When AgZn$_{11}$Ga$_{17}$ in #8 is calculated with DFT (r2SCAN), the heat of formation is 0.1 eV per atom. When YSnOSe$_2$ in #129 is calculated with r²SCAN+rVV10, the elastic constant C$_{11}$ is 153 GPa, the elastic constant C$_{12}$ is 49.4 GPa, the elastic constant C$_{13}$ is 25.4 GPa, the elastic constant C$_{33}$ is 61.7 GPa, the elastic constant C$_{44}$ is 14.0 GPa and the elastic constant C$_{66}$ is 55.0 GPa. We ran r²SCAN shifted to the HSE06 gap on Ca$_3$HfSi$_2$O$_9$ in #14 and found that its n(0) is 1.73, its electronic part of the relative permittivity (ε$_{el}$) is 3.00, its real part of the complex refractive index at 589 nm is 1.75, its Δn (long-wavelength limit) is 0.015, its double refraction for 589 nm light is 0.016 and its Abbe number is 58. When HfMn2Co2Zn in P-4m2 (2 + 2 superlattice) is calculated with HSE03, the magnetization M is 1.6 μ_B/atom. We ran r²SCAN+DMFT at 600 K with a fixed double counting on Co$_{21}$Ga$_2$B$_6$ in #225 and found that its magnetic-ion character at the poorer band edge in DMFT, set to 0 if gapless or if a wide band determines the gap is 0.00 % and its mean long-time local moment on cobalt in dynamical mean-field theory is 0.32 Bohr magnetons. When orthorhombic GeS is calculated with DD-r²SCANH with spin-orbit coupling, the calculated electronic band gap is 1.1 eV. Measurements on it find a band gap of 1.69 eV (orthorhombic layered, 80 K, optical absorption). We ran r²SCAN+rVV10 on MgPaI$_6$ in #12 and found that its net magnetization is 0.036 T. We ran r²SCAN+rVV10 on LiYCdCl$_6$ in #163 and found that its electron effective mass in the ab plane is 0.78 m₀ and its conduction-band effective mass along c is 1.8 m₀. We ran DFT (r2SCAN) on TlSiP in #160 and found that its bulk elastic modulus is 64 GPa. When AuScSe$_2$ in #156 (lattice fixed to that of AgScSe$_2$) is calculated with PBEsol+U, the conduction-band effective mass is 0.14 m₀. We ran PET-MAD-S 1.6+D3(BJ) (machine-learned potential) on MgCdSSe in Pmm2 and found that its cell volume per atom is 25 Å³/atom. When Sc$_6$Ti$_{20}$WC$_{26}$ in #44 is calculated with DFT (r2SCAN) (remark: the magnetic order is undecided), the maximum magnetic moment on an individual atom is 0.03 Bohr magnetons, the net magnetization is 0.02 T and the modulus of the electron spin polarization P(E$_F$) is 1 %. When V$_2$CoIr$_5$ in #55 is calculated with DFT (r2SCAN), the zz component of the V electric-field-gradient tensor in its principal axis system is -0.67 ×10²¹ V/m², the asymmetry parameter of the electric field gradient at V is 0.61, the absolute value of the nuclear quadrupole coupling constant of vanadium is 0.843 MHz, the highest NQR transition frequency for V is 0.174 MHz and the zz component of the Co electric-field-gradient tensor in its principal axis system is -1.52 ×10²¹ V/m². We ran DFT-PBEsol on Ag$_2$AsGaO$_4$ in #164 and found that its minimum optical phonon frequency ω$_{min}$ at the Γ point (imaginary modes negative) is -94.37 cm^-1. We ran HSE06, of the electrons alone, at long wavelengths on LuYO$_2$(O$_2$) in #8 and found that its birefringence Δn is 0.122 and its refractive index n is 1.909. We ran DFT (r2SCAN) on CaMgAg in #62 and found that its shear elastic modulus is 16.8 GPa, its Young's modulus (Y) is 44.4 GPa, its negative ratio of transverse to axial strain is 0.32, its density is 3.84 g/cc, its B is 41.8 GPa and its universal elastic anisotropy index is 1.4.